Computed values

Compound & Space group & System & Functional & Remark & Result & measured \\
\hline
Mg$_{2}$ScPd$_{3}$ & P4/mmm, no. 123 & - & PET-OMAD-S (machine-learned potential) & without LO-TO splitting & highest Γ-point phonon frequency 299 cm⁻¹ & - \\
Y$_{2}$NiRu & P4/mmm, no. 123 & (001)-oriented surface, outermost layer Y, subsurface Ru & r²SCAN & - & vacuum work function 3.1 eV & - \\
Ba3Lu4O9 & R3 & +1.5% uniaxial strain along [1-100], other dimensions held & DD-r2SCANH & - & calculated energy gap 6.0 eV & unstrained Ba3Lu4O9 (R3): band gap 5.64 eV (powder, diffuse reflectance) \\
ZrAgGaAl & Pmmm, no. 47 & - & r²SCAN & - & lightness (L*) 75; CIELAB a* -2; b* -3; colour coordinate C* (CIELAB) 3 & - \\
α-PbO2-type MgF$_{2}$ & - & - & HSE06 & - & high-frequency relative permittivity 1.93; n 1.39; Δn 0.009; reflectance in the transparent region below the gap 0.027; electronic contribution to the polarizability 1.82 Å³ per formula unit & MgF2 (P42/mnm): refractive index 1.39 (at 633 nm), size of the birefringence 0.012 (single crystal, at 589.3 nm); MgF2 (rutile, P42/mnm): electronic permittivity 1.91 \\
Na$_{2}$Cu$_{2}$HfSe$_{4}$ & C2/m, no. 12 & - & r²SCAN & - & abs(C$_{Q}$) for Cu 7.93 MHz; highest ν$_{NQR}$(Cu) 4.09 MHz; V$_{zz}$ at the Hf nucleus -8.48 ×10²¹ V/m²; asymmetry parameter of the electric field gradient at Hf 0.56; abs(C$_{Q}$) for Hf 691 MHz; highest ν$_{NQR}$(Hf) 143 MHz & - \\
VRuIrSi$_{3}$ & Pmm2, no. 25 & - & PBEsol & - & average DOS within approximately ±0.2 eV of the Fermi level 0.616 states/eV per atom & - \\
LiAgNpCl6 & P-31c & - & r2SCAN+U & - & silver 4d occupation number per atom 9.9; mean energy of the filled silver 4d states measured from the valence band edge -1.34 eV; neptunium 6d occupation number per atom 2.1; neptunium 5f occupation number per atom 3.8; mean energy of the filled neptunium 5f states measured from the valence band edge -1.24 eV; chlorine 3p occupation number per atom 5.4 & - \\
AgCd$_{2}$InSe$_{4}$ & I-42m, no. 121 & - & r2SCAN and r2SCAN+rVV10 & - & ε(0) 10 & - \\
Rh$_{3}$PtGa$_{2}$ & Pmc2$_{1}$, no. 26 & - & r²SCAN & - & unscreened plasma energy of the conduction electrons 2.74 eV; smallest eigenvalue of the unscreened plasma frequency tensor 2.40 eV; lowest plasmon excitation energy 20.39 eV; −ε$_{1}$/ε$_{2}$ at 633 nm 0.29; α$_{s}$ (opaque sample) 35 %; visible light transmission (VLT) through a 10 nm film 19 % & - \\
Sr3Cu2Zn4 & C2/m & - & r²SCAN & - & hyperbolic bandwidth 0.00 eV; mean ε2 over 800–2500 nm (interband only, no Drude term) 41 & - \\
Ru2Pt3 & R-3m & +2.4% biaxial strain in the (0001) plane, other dimensions held & PBEsol & - & lowest ω$_{opt}$(Γ) (< 0 if imaginary) 51.75 cm⁻¹ & - \\
KEuMo$_{2}$O$_{8}$ & P-1, no. 2 & - & r²SCAN & - & crystal density 4.89 g/cm^3; energy relative to competing phases -29 meV per atom; cohesion energy 5.56 eV/atom & - \\
defect chalcopyrite ZnGa$_{2}$Se$_{4}$ & - & electrons in the conduction band & r2SCAN + spin-orbit coupling & - & (S²σ/τ)_max at T = 300 K 2.8 ×10¹⁰ W/(m K² s); (S²σ/τ)_max at T = 600 K 10 ×10¹⁰ W/(m K² s); (S²σ/τ)_max at T = 900 K 23 ×10¹⁰ W/(m K² s) & - \\
CrPaTe4 & C2/m & - & r2SCAN+rVV10 shifted to the HSE06 gap & - & refractive index for 589 nm light polarised at an angle of 12° to the a-axis 3.52; principal index of refraction at λ = 589 nm with vibration direction 15° from c 4.03; refractive index along the b axis at 589 nm 4.42 & - \\
Ag5MgSbO6 & P-31c & - & r²SCAN & - & modulus of rigidity (G) 34.5 GPa; Young's modulus 94.9 GPa; negative ratio of transverse to axial strain 0.37; crystal density 7.49 g/cm^3; bulk modulus −V(∂P/∂V) 124 GPa; universal elastic anisotropy (A$_{U}$) 2.8 & - \\
BaRh2Sb & R-3m & - & r²SCAN & - & unit-cell parameter a 4.521 angstrom; cell parameter along the c axis 16.77 angstrom; crystal density 7.803 g/cm^3; average nearest-neighbor distance ⟨d$_{NN}$⟩ 2.797 angstrom; smallest interatomic separation 2.649 angstrom & - \\
ScTiRh$_{2}$ & P4/mmm, no. 123 & - & r²SCAN & - & lightness (L*) 72; CIELAB a* 7; b* 1; colour coordinate C* (CIELAB) 7 & - \\
PdSe$_{2}$ & R-3m, no. 166 & - & r2SCAN+rVV10 & - & cell volume per atom 22 Å³ per atom & PdSe2 (Pbca): volume 21.20 Å³/atom (diffraction) \\
LaPd6Al & P4/mmm & - & r²SCAN & - & lightness (L*) 79; CIELAB a* 1; b* 4; colour coordinate C* (CIELAB) 4 & - \\
P6/mmm YSi2(10-10) on Fm-3m NdN(100) & - & - & r2SCAN+rVV10 & this method failed a lab check: work of separation & interfacial work of separation 1.50 J/m^2 & - \\
Rb$_{2}$KPu$_{3}$O$_{12}$ & R-3m, no. 166 & - & r²SCAN & - & formation energy from the elements -2.4 eV/atom & - \\
NbN (10-10) (P-6m2)/RbErO$_{2}$ (0001) (R-3m) Schottky contact & - & - & r2SCAN+rVV10 with HSE06 band edges & this method failed a lab check: a barrier's change between two metals on one substrate; 4f levels left out & φ$_{Bn}$ 4.37 eV; φ$_{Bp}$ 0.72 eV & - \\
Y$_{6}$PdSe$_{2}$S$_{3}$ & C2/m, no. 12 & - & r²SCAN & - & plasma frequency ω$_{p}$ 2.70 eV; rms band velocity at the Fermi level 3.69 ×10⁵ m/s; λ × ρ$_{0}$ 27.2 ×10⁻¹⁶ Ω m²; lowest Drude plasma frequency 2.10 eV; maximum plasma frequency 3.17 eV; ρ × λ (best axis) 21.7 ×10⁻¹⁶ Ω m² & - \\